Calculated properties

At the r2SCAN level, Lu2N3Zr (P-3m1, trigonal) (on the lattice of Y2ZrN3) shows a density of states within about 0.2 eV of the Fermi level of 0.175 states/eV per atom, a Drude plasma energy (mean over directions) of 4.519 eV, a Drude plasma energy (in the basal plane) of 5.107 eV, a Drude plasma energy (along c) of 3.014 eV, a resistivity times mean free path, ρλ (mean over directions) of 19.27 10⁻¹⁶ Ω m² and a resistivity times mean free path, ρλ (in the basal plane) of 15.23 10⁻¹⁶ Ω m².
At the HSE06 level, TiNbRu2Co2 (Imm2) (+0.75% biaxial strain in the (010) plane) shows a density of states within about 0.2 eV of the Fermi level of 0.847 states/eV per atom, an energy relative to the unstrained cell of 1.736 meV/atom and a mean in-plane stress, positive in tension of 2.604 GPa.
At the HSE03 level, GeSi2Ti2V (Cmmm, orthorhombic) shows a density of states within about 0.2 eV of the Fermi level of 0.436 states/eV per atom.
At the TM level, C3Cr2V2 (C2/m, monoclinic) (+0.5% biaxial strain in the (001) plane) shows a density of states within about 0.2 eV of the Fermi level of 0.663 states/eV per atom.
According to PBEsol, SrRuO3 (I4/mcm) (+2% uniaxial strain along [001], other dimensions held) has a density of states within about 0.2 eV of the Fermi level of 0.503 states/eV per atom, a spin polarisation near the Fermi level of -16.92 %, a largest spin moment on one atom of 1.012 μB, an energy relative to the unstrained cell of 4.641 meV/atom and a uniaxial stress, positive in tension of 6.034 GPa. When unstrained SrRuO3 (perovskite, Pnma) is measured, the ordered moment is 1.4 μB (for Ru, neutron diffraction).
According to LDA (VWN), Ru4Cu (I4/m) has a density of states within about 0.2 eV of the Fermi level of 1.274 states/eV per atom.
At the vdW-DF-cx level, tetragonal diiron boride shows a density of states within about 0.2 eV of the Fermi level of 0.784 states/eV per atom, a spin polarisation near the Fermi level of -20.49 % and a largest spin moment on one atom of 1.909 μB. Measurements on it find an ordered moment of 1.9 μB (tetragonal CuAl2-type, for Fe).
At the OFR2 level, C49 TiSi2 (Cmcm) shows a density of states within about 0.2 eV of the Fermi level of 0.260 states/eV per atom.
According to PBEsol, FeCoNi (Amm2) has a density of states within about 0.2 eV of the Fermi level of 0.945 states/eV per atom, a spin polarisation near the Fermi level of -63.28 % and a largest spin moment on one atom of 2.565 μB.
At the PBEsol level, FeMg2 (Cmcm) shows a density of states within about 0.2 eV of the Fermi level of 0.524 states/eV per atom, a spin polarisation near the Fermi level of -32.65 % and a largest spin moment on one atom of 2.445 μB.
At the MS-PBEl level, LaAuGa2 (R-3m) (-3% biaxial strain in the (0001) plane) shows a density of states within about 0.2 eV of the Fermi level of 0.486 states/eV per atom, a mean Fermi velocity of 5.739 10⁵ m/s, an energy relative to the unstrained cell of 21.06 meV/atom and a mean in-plane stress, positive in tension of -5.430 GPa.
At the PBEsol level, CMo3N3Ti (Pm-3m, cubic) shows a density of states within about 0.2 eV of the Fermi level of 0.558 states/eV per atom, a shear modulus (Hill average) of 134.6 GPa, a Young's modulus (Hill average) of 357.5 GPa, an elastic constant C11 of 729.7 GPa, an elastic constant C12 of 156.3 GPa and an elastic constant C44 of 76.67 GPa.
According to r2SCAN, CuGeTi2 (P4/mmm, tetragonal) (-0.5% biaxial strain in the (001) plane) has a density of states within about 0.2 eV of the Fermi level of 0.921 states/eV per atom, a mean Fermi velocity of 2.735 10⁵ m/s, an energy relative to the unstrained cell of 0.230 meV/atom and a mean in-plane stress, positive in tension of -0.604 GPa.
At the PBEsol level, ZrHfNiSi3 (Amm2) shows a density of states within about 0.2 eV of the Fermi level of 0.576 states/eV per atom.
At the LDA level, GaNiV (P63/mmc, hexagonal) shows a density of states within about 0.2 eV of the Fermi level of 1.031 states/eV per atom.
At the HSEsol+SOC level, AgCa2Zn3 (R-3m, rhombohedral) shows a density of states within about 0.2 eV of the Fermi level of 0.454 states/eV per atom.